Simulation summary

With r2SCAN, we obtain for RbTl2ReF8 (P2/m) an electron effective mass in a direction tilted 2 degrees from the perpendicular to the ab plane of 19 mₑ.
With r2SCAN+rVV10, we obtain for C13H13N3O (Pc) a CBM effective mass of 9.10 mₑ.
With r2SCAN+rVV10, we obtain for C2/m TaSb2(001) on Pnma Cr3C(010) a W_sep of 4.48 J/m2, a shortest interatomic distance across the interface of 2.38 angstrom and a Φ(TaSb2) − Φ(Cr3C) of -0.903 eV.
Calculations on a tetragonal PbTiO3(110) slab (P4mm) (top layer a half layer of O, then PbTiO) with r2SCAN yield an average surface stress (fxx + fyy)/2 (positive in tension) of -0.9 N/m.
Calculations on PaRuP (P-6m2) with r2SCAN yield a density of states at the Fermi level with spin-orbit coupling of 0.49 per eV per atom.
With r2SCAN, we obtain for Mg4In4Ga (I4/mmm) an indium 5s occupation number per atom of 1.4, a centre of gravity of the occupied In 5s states with respect to the Fermi energy of -5.28 eV, an indium 5p occupation number per atom of 2.5, a centre of gravity of the occupied In 5p states with respect to the Fermi energy of -3.39 eV, a gallium 4s occupation number per atom of 1.5 and a centre of gravity of the occupied Ga 4s states with respect to the Fermi energy of -5.33 eV.
With r2SCAN+rVV10, we obtain for tetragonal Sr2Nb5O9(001) deposited on cubic TaRuSb(110) a shortest interatomic distance across the interface of 2.00 angstrom and an interfacial dipole energy of -3.37 eV.
Calculations on ZrCo2Zn (Fm-3m) with OFR2 yield a N(E) within ~0.2 eV of EF of 0.297 states/eV per atom and a mean magnitude of the group velocity on the Fermi surface of 3.348 10⁵ m/s.
Calculations on YPSe3S (P-1) (300 K) with r2SCAN+rVV10 yield a cutoff frequency for 50% of the phonon heat transport in 100 nm grains of 37 1/cm and a cutoff frequency for 90% of the phonon heat transport in 100 nm grains of 124 1/cm.
With BEEF-vdW, we obtain for ScMoNi6 (Pmm2) a N(E) within ~0.4 eV of EF of 0.849 states/eV per atom.
With PBEsol + SOC, we obtain for Zr5AlSn3 (P63/mcm) a plasma energy ħω_p of 2.7 eV, an rms Fermi velocity of 0.29 ×10⁶ m/s, an electronic density of states N(EF) for both spin directions of 0.68 per eV per atom, a λ of 0.43, a λtr of 0.44 and a median phonon energy weighted by α_tr²F(ω)/ω of 15 meV.
With r2SCAN, we obtain for EuIn2Sn (P4/mmm) a Eu-site μ_spin magnitude (incl. SOC) of 6.79 μB.
Calculations on Hf2Zn3Al (Pmm2) with r2SCAN yield an imaginary part of the dielectric constant due to interband transitions at 0.5 eV of 35, an imaginary part of the dielectric constant due to interband transitions at 0.75 eV of 26, an imaginary part of the dielectric constant due to interband transitions at 1 eV of 23, an imaginary part of the dielectric constant due to interband transitions at 1.25 eV of 23, an imaginary part of the dielectric constant due to interband transitions at 1.5 eV of 23 and an imaginary part of the dielectric constant due to interband transitions at 2 eV of 16.
Calculations on Ca2BiAlO6 (P2_1/c) with r2SCAN yield a 11 component of the elastic stiffness tensor in Voigt notation of 265 GPa, a 12 component of the elastic stiffness tensor in Voigt notation of 108 GPa, a 13 component of the elastic stiffness tensor in Voigt notation of 103 GPa, a 22 component of the elastic stiffness tensor in Voigt notation of 279 GPa, a 23 component of the elastic stiffness tensor in Voigt notation of 103 GPa and a 33 component of the elastic stiffness tensor in Voigt notation of 271 GPa.
Calculations on LaPtCu (P6_3/mmc) with r2SCAN yield a real part ε1 of the complex permittivity for 633 nm light of 4.5 and an ε″(633 nm) of 17.
With r2SCAN+rVV10, we obtain for TiP2Se6 (R3) (at 300 K) a κL along a in a single 100 nm grain of 3.2 W m-1 K-1, a b-axis lattice thermal conductivity of a single 100 nm grain of 3.2 W m-1 K-1 and a lattice thermal conductivity along the c axis within a single 100 nm grain of 0.61 W m-1 K-1.
Calculations on YOS (Cmce) (at 300 K) with r2SCAN yield a κL along a in a single 100 nm grain of 2.3 W m-1 K-1, a b-axis lattice thermal conductivity of a single 100 nm grain of 6.8 W m-1 K-1 and a lattice thermal conductivity along the c axis within a single 100 nm grain of 6.3 W m-1 K-1.
With MS2, we obtain for BaYPt4 (F-43m) a N(E) within ~0.2 eV of EF of 0.712 states/eV per atom.
With BEEF-vdW, we obtain for C14 TiCr2 (P6_3/mmc) a G_iso of 70.7 GPa, a polycrystalline Young's modulus E of 189 GPa, a ν (polycrystalline) of 0.339, an elastic constant C11 of 311 GPa, an elastic constant C12 of 139 GPa and an elastic constant C13 of 145 GPa.
Calculations on Si3C2Ge (Pmn21) with HSE06 (remark: doubtful: it includes the strain energy of another functional's geometry) yield a formation energy per atom of 0.08 eV/atom.
With r2SCAN, we obtain for Al (Fm-3m) a plasma energy ħω_p of 12.4 eV, an rms Fermi velocity of 1.57 ×10⁶ m/s, an electronic density of states N(EF) for both spin directions of 0.38 per eV per atom, a λ of 0.38, a λtr of 0.31 and a median phonon energy weighted by α_tr²F(ω)/ω of 28 meV. As measured, it has a plasma energy of 14.76 eV (Drude fit to measurements, epsilon infinity taken as 1) and an electron–phonon coupling constant of 0.38 (by McMillan's formula, inverted McMillan formula from Tc and the Debye temperature).
Calculations on La6Bi3SbSe2 (C2/m) with r2SCAN+rVV10 yield a lanthanum 5d occupation number per atom of 2.0, a lanthanum 4f occupation number per atom of 0.2, a centre of gravity of the occupied La 4f states with respect to the Fermi energy of -1.92 eV, a bismuth 6s occupation number per atom of 1.6, a centre of gravity of the occupied Bi 6s states with respect to the Fermi energy of -10.77 eV and a bismuth 6p occupation number per atom of 3.7.
With MACE-MPA-0 (machine-learned potential), we obtain for Cu2GaFeO4 (P-6m2) a softest optical mode frequency at q = 0 (negative if unstable) of 32.11 1/cm.
Calculations on Li2MgHgSb2 (P-4m2) with PBEsol yield a softest optical mode frequency at q = 0 (negative if unstable) of 40.18 1/cm.